Table 5. Electron affinity of some elements
Element	EA (eV)
Ti	0.076
I	3.06
Eu	0.12
O	1.46
Xe	unbound
Tl	0.32
Hg	unbound
Rb	0.49
Sc	0.18
Ni	1.16